{"formula": "3R-CaSi2", "sg": "R-3m", "case": "-2.4% uniaxial strain along [1-100]", "xc": "PET-OMat-S (machine-learned potential)", "cell volume per atom [Å^3/atom]": 22, "observed": "unstrained CaSi2 (P-3m1): volume 22.25 Å³/atom (diffraction)"}
{"formula": "Ra2ZnTeO6", "sg": "Fm-3m", "xc": "r2SCAN meta-GGA", "cell volume per atom [Å^3/atom]": 14}